[PBEsol, harmonic] Li3 Sb2 Sm1 in P-3m1: vibrational entropy at 298 K by PBEsol = 189.6 J/(mol K), lowest phonon among the waves that double the cell (negative if imaginary) by PBEsol = 43 cm⁻¹, highest phonon at Γ without the LO shift by PBEsol = 398 cm⁻¹, mean phonon frequency by PBEsol = 205 cm⁻¹, zero-point energy by PBEsol = 38.1 meV per atom, ratio of the lowest phonon gap's upper edge to its lower (1 if there is no gap) by PBEsol = 1.42
[PBEsol, harmonic] Ag2 In1 Sm1 in Fm-3m: vibrational entropy at 298 K by PBEsol = 188.0 J/(mol K), lowest phonon among the waves that double the cell (negative if imaginary) by PBEsol = 20 cm⁻¹, highest phonon at Γ without the LO shift by PBEsol = 138 cm⁻¹, mean phonon frequency by PBEsol = 94 cm⁻¹, zero-point energy by PBEsol = 17.6 meV per atom, ratio of the lowest phonon gap's upper edge to its lower (1 if there is no gap) by PBEsol = 1
[PBEsol, harmonic] DyIrSi3 in I4mm: vibrational entropy at 298 K by PBEsol = 147.0 J/(mol K), lowest phonon among the waves that double the cell (negative if imaginary) by PBEsol = 75 cm⁻¹, highest phonon at Γ without the LO shift by PBEsol = 430 cm⁻¹, mean phonon frequency by PBEsol = 223 cm⁻¹, zero-point energy by PBEsol = 41.6 meV per atom, ratio of the lowest phonon gap's upper edge to its lower (1 if there is no gap) by PBEsol = 1.11
[PBEsol, harmonic] NdAu2Si2 in I4/mmm: vibrational entropy at 298 K by PBEsol = 186.0 J/(mol K), lowest phonon among the waves that double the cell (negative if imaginary) by PBEsol = 52 cm⁻¹, highest phonon at Γ without the LO shift by PBEsol = 445 cm⁻¹, mean phonon frequency by PBEsol = 166 cm⁻¹, zero-point energy by PBEsol = 30.9 meV per atom, ratio of the lowest phonon gap's upper edge to its lower (1 if there is no gap) by PBEsol = 1.73
[PBEsol, harmonic] ErAuPb in F-43m: vibrational entropy at 298 K by PBEsol = 138.0 J/(mol K), lowest phonon among the waves that double the cell (negative if imaginary) by PBEsol = 50 cm⁻¹, highest phonon at Γ without the LO shift by PBEsol = 126 cm⁻¹, mean phonon frequency by PBEsol = 96 cm⁻¹, zero-point energy by PBEsol = 17.9 meV per atom, ratio of the lowest phonon gap's upper edge to its lower (1 if there is no gap) by PBEsol = 1
[PBEsol, harmonic] Li4BaSb2 in R-3m: vibrational entropy at 298 K by PBEsol = 226.8 J/(mol K), lowest phonon among the waves that double the cell (negative if imaginary) by PBEsol = 31 cm⁻¹, highest phonon at Γ without the LO shift by PBEsol = 373 cm⁻¹, mean phonon frequency by PBEsol = 201 cm⁻¹, zero-point energy by PBEsol = 37.4 meV per atom, ratio of the lowest phonon gap's upper edge to its lower (1 if there is no gap) by PBEsol = 1.21
[PBEsol, harmonic] Au4 Hf1 in P2_1/m: vibrational entropy at 298 K by PBEsol = 224.0 J/(mol K), lowest phonon among the waves that double the cell (negative if imaginary) by PBEsol = 27 cm⁻¹, highest phonon at Γ without the LO shift by PBEsol = 152 cm⁻¹, mean phonon frequency by PBEsol = 100 cm⁻¹, zero-point energy by PBEsol = 18.7 meV per atom, ratio of the lowest phonon gap's upper edge to its lower (1 if there is no gap) by PBEsol = 1
[PBEsol, harmonic] SrCdAsH in P4/nmm: vibrational entropy at 298 K by PBEsol = 129.6 J/(mol K), lowest phonon among the waves that double the cell (negative if imaginary) by PBEsol = 38 cm⁻¹, highest phonon at Γ without the LO shift by PBEsol = 844 cm⁻¹, mean phonon frequency by PBEsol = 288 cm⁻¹, zero-point energy by PBEsol = 53.6 meV per atom, ratio of the lowest phonon gap's upper edge to its lower (1 if there is no gap) by PBEsol = 3.9
[PBEsol, harmonic] rhombohedral DyOF: vibrational entropy at 298 K by PBEsol = 69.0 J/(mol K), lowest phonon among the waves that double the cell (negative if imaginary) by PBEsol = 59 cm⁻¹, highest phonon at Γ without the LO shift by PBEsol = 487 cm⁻¹, mean phonon frequency by PBEsol = 288 cm⁻¹, zero-point energy by PBEsol = 53.6 meV per atom, ratio of the lowest phonon gap's upper edge to its lower (1 if there is no gap) by PBEsol = 1
[PBEsol, harmonic] Ag2 Ge2 Sr1 in I4/mmm: vibrational entropy at 298 K by PBEsol = 207.0 J/(mol K), lowest phonon among the waves that double the cell (negative if imaginary) by PBEsol = 51 cm⁻¹, highest phonon at Γ without the LO shift by PBEsol = 227 cm⁻¹, mean phonon frequency by PBEsol = 120 cm⁻¹, zero-point energy by PBEsol = 22.3 meV per atom, ratio of the lowest phonon gap's upper edge to its lower (1 if there is no gap) by PBEsol = 1.14
[PBEsol, harmonic] As1 O1 Sb1 Sr4 in I4mm: vibrational entropy at 298 K by PBEsol = 281.4 J/(mol K), lowest phonon among the waves that double the cell (negative if imaginary) by PBEsol = 36 cm⁻¹, highest phonon at Γ without the LO shift by PBEsol = 318 cm⁻¹, mean phonon frequency by PBEsol = 137 cm⁻¹, zero-point energy by PBEsol = 25.5 meV per atom, ratio of the lowest phonon gap's upper edge to its lower (1 if there is no gap) by PBEsol = 1.08
[PBEsol, harmonic] B2 ErAu: vibrational entropy at 298 K by PBEsol = 107.4 J/(mol K), lowest phonon among the waves that double the cell (negative if imaginary) by PBEsol = 12 cm⁻¹, highest phonon at Γ without the LO shift by PBEsol = 86 cm⁻¹, mean phonon frequency by PBEsol = 72 cm⁻¹, zero-point energy by PBEsol = 13.5 meV per atom, ratio of the lowest phonon gap's upper edge to its lower (1 if there is no gap) by PBEsol = 1
[PBEsol, harmonic] beta-Ca: vibrational entropy at 298 K by PBEsol = 42.8 J/(mol K), harmonic heat capacity at 298 K by PBEsol = 24.3 J/(mol K); vs experiment: standard entropy = 41.6 J/(mol K) (II, 298 K), heat capacity = 26.3 J/(mol K) (II, 298 K)
[PBEsol, harmonic] rhombohedral La2CoMnO6: vibrational entropy at 298 K by PBEsol = 223 J/(mol K), lowest phonon among the waves that double the cell (negative if imaginary) by PBEsol = 46 cm⁻¹, highest phonon at Γ without the LO shift by PBEsol = 594 cm⁻¹, mean phonon frequency by PBEsol = 305 cm⁻¹, zero-point energy by PBEsol = 56.8 meV per atom, ratio of the lowest phonon gap's upper edge to its lower (1 if there is no gap) by PBEsol = 1.02; vs experiment: La2CoMnO6 (P21/c): highest zone-centre phonon = 646 cm⁻¹ (polycrystal, 300 K, Raman)
[PBEsol, harmonic] In2S3 in R-3c: vibrational entropy at 298 K by PBEsol = 163.5 J/(mol K), lowest phonon among the waves that double the cell (negative if imaginary) by PBEsol = 50 cm⁻¹, highest phonon at Γ without the LO shift by PBEsol = 333 cm⁻¹, mean phonon frequency by PBEsol = 185 cm⁻¹, zero-point energy by PBEsol = 34.4 meV per atom, ratio of the lowest phonon gap's upper edge to its lower (1 if there is no gap) by PBEsol = 1; vs experiment: In2S3 (I41/amd): standard entropy = 39.1 cal/(mol K) (298 K); In2S3 (tetragonal defect spinel, I41/amd): highest zone-centre phonon = 367 cm⁻¹ (Raman scattering)
[PBEsol, harmonic] Er1 Ir1 Sn1 in P-62m: vibrational entropy at 298 K by PBEsol = 124.5 J/(mol K), lowest phonon among the waves that double the cell (negative if imaginary) by PBEsol = 45 cm⁻¹, highest phonon at Γ without the LO shift by PBEsol = 187 cm⁻¹, mean phonon frequency by PBEsol = 116 cm⁻¹, zero-point energy by PBEsol = 21.5 meV per atom, ratio of the lowest phonon gap's upper edge to its lower (1 if there is no gap) by PBEsol = 1.13